Calculated properties

CsCl-type AlY by r2SCAN -> shear elastic modulus 38.2 GPa, modulus of elasticity in tension 96.1 GPa, Poisson's ratio (μ) 0.26, theoretical density 4.12 g/cm³, incompressibility K 66.2 GPa, universal elastic anisotropy index 3.8; vs observed: AlY (Cmcm): density = 3.921 g/cm³ (X-ray density)
hexagonal NbN(10-10) deposited on AgBr(100) by r2SCAN+rVV10 with HSE06 band edges (remark: this method failed a lab check: a barrier's change between two metals on one substrate) -> electron barrier height 1.36 eV, hole barrier height 0.584 eV
NASICON-type calcium titanium phosphate by r2SCAN -> 3d orbital population per Ti atom (occupied states) 1.9, Ti 3d-band center vs. VBM (occupied states) -3.80 eV, 3p orbital population per P atom (occupied states) 1.0, P 3p-band center vs. VBM (occupied states) -5.08 eV, 2p orbital population per O atom (occupied states) 5.0, O 2p-band center vs. VBM (occupied states) -2.79 eV
InAgGeSe4 in I-4, temperature: 600 K by r2SCAN+rVV10 -> phonon frequency at 50% of cumulative κ_lat (grain size 100 nm) 26 cm⁻¹, phonon frequency at 90% of cumulative κ_lat (grain size 100 nm) 64 cm⁻¹
LaYO3(001) on top of cubic CdSe(110) by r2SCAN+rVV10 with HSE06 band edges -> valence band offset of the film with respect to the substrate -0.84 eV, conduction band offset of the film with respect to the substrate 4.13 eV
AlCu2Ca2 in Immm by r2SCAN -> shear elastic modulus 28.7 GPa, modulus of elasticity in tension 72.9 GPa, Poisson's ratio (μ) 0.27, theoretical density 3.70 g/cm³, incompressibility K 52.4 GPa, universal elastic anisotropy index 0.72
UO5As in C2/c by r2SCAN+U -> density of states effective mass for electrons 5.0 m0, effective conduction band density of states (300 K) 2.8e+20 per cm³, energy separation to the next conduction band of the same spin 0.18 eV, effective hole mass for density of states calculations 43 m0, effective DOS Nv (T = 300 K) 7.1e+21 per cm³, splitting between the top valence band and the next same-spin band 0.96 eV
Sr3Pt2O6 in C2/c, (010) surface, ending in Sr2O2 over Sr by r2SCAN -> change in distance of the outermost Sr atoms from the slab midplane on relaxation -0.14 Å, change in distance of the outermost O atoms from the slab midplane on relaxation 0.00 Å
RhPa2C2 in I4/mmm by r2SCAN -> interband contribution to ε2 at 3 eV 19, interband contribution to ε2 at 5 eV 9.4
NiLaBaO4 in I4mm by r2SCAN -> wavenumber of the lowest-lying optical phonon at the Brillouin zone centre (negative if imaginary) 102.2 cm⁻¹
Cu2Ni4Mo in Cmmm by r2SCAN -> interband contribution to ε2 at 3 eV 14, interband contribution to ε2 at 5 eV 7.3
Ir2Ni in C2/m by r2SCAN -> volume 13.2 Å³/atom
Sn22.1In7.5Ga6O64.4 glass by r2SCAN+rVV10 (remark: a learned potential made the glass) -> density (d) 6.524 g/cm³, modulus of elasticity in tension 136.108 GPa, ⟨CN_cation⟩ 5.676, mean nearest-neighbour bond distance 2.064 Å, per-atom formation energy -1.802 eV per atom
AsTe2 in P-3m1 by rev-vdW-DF2 -> calculated smallest direct gap 0.13 eV
B-tantala in C2/c, Pt atom occupying a Ta lattice site (Pt_{Ta}) by r2SCAN with HSE06 band edges -> transition level ε(−2/−3) measured from the VBM 3.99 eV, transition level ε(−2/−3) measured down from the CBM 0.71 eV
NbSe2I2 in C2/m by r2SCAN+rVV10 shifted to the HSE06 gap -> static refractive index n(0) 2.70, clamped-ion dielectric permittivity ε(∞) 7.32, index of refraction n for 589 nm light 3.02, static electronic birefringence 0.297, birefringence at 589 nm 0.488, absorption threshold for vertical transitions at α = 1 μm⁻¹ 1.93 eV
Mg2Gd2CaSi3O12 in I4_1/acd by an estimate of Ce³⁺'s light (PBEsol ΔSCF and a learned potential's force constants) -> estimated Stokes shift for trivalent cerium 0.27 eV, est. emission FWHM per band (Ce³⁺ doublet, 300 K) 225 meV
Au2CaO4 in I4_1/a, Cl atom occupying an O lattice site (Cl_{O}), assuming phase equilibrium with the bulk decomposition products by r2SCAN with HSE06 band edges -> formation energy E_f of the defect with charge +1 for a Fermi level at the top of the valence band 0.47 eV, formation energy E_f of the defect with charge 0 for a Fermi level at the top of the valence band 2.97 eV, formation energy E_f of the defect with charge -1 for a Fermi level at the top of the valence band 5.86 eV
VW in Fd-3m, +1.5% biaxial strain in the (111) plane, other dimensions held by r2SCAN -> wavenumber of the lowest-lying optical phonon at the Brillouin zone centre (negative if imaginary) 181.9 cm⁻¹
GaZnAgTe3(101) surface in C222_1 by r2SCAN+rVV10 -> surface energy σ 0.41 J/m²
Pd3V(111) surface in Pm-3m, 8.9 Å thick film by HSE06 -> WF 4.56 eV
Sc6Te4S in C2/m by PBEsol -> ΔEf -1.17 eV per atom
TiScLa2O6 in P2_1/c by HSE06 -> calculated band gap Eg 2.13 eV
Ga5Fe(101) surface in I4/mcm, outermost layer 3 Ga, subsurface Ga by r2SCAN -> WF 4.24 eV